{"compound": "HfO2", "space_group": "Pca21", "system": "Al on Hf's site next to Mg on Hf's site", "method": "DFT-r2SCAN", "remark": "the host may rearrange around Al_Hf–Mg_Hf(0); the host may rearrange around Al_Hf–Mg_Hf(-1)", "transition level above valence band (0/-1) [eV]": 0.42}
{"compound": "C6H6N4O2", "space_group": "P-1", "system": "(100) biaxial strain, ε = -2%", "method": "rVV10", "volume [Å³/atom]": 9, "experiment": "unstrained C6H6N4O2 (P-1): volume 9.31 Å³/atom (153 K, diffraction)"}
{"compound": "K4La3PuTe8", "space_group": "R-3m", "method": "r2SCAN+rVV10", "net moment [μB/atom]": 0.3}
{"compound": "SrYRh2", "space_group": "P4/mmm", "method": "DFT-r2SCAN", "colour CIELAB (L*)": 73, "colour CIELAB (a*)": 4, "colour CIELAB (b*)": 3, "colour CIELAB (C*)": 5}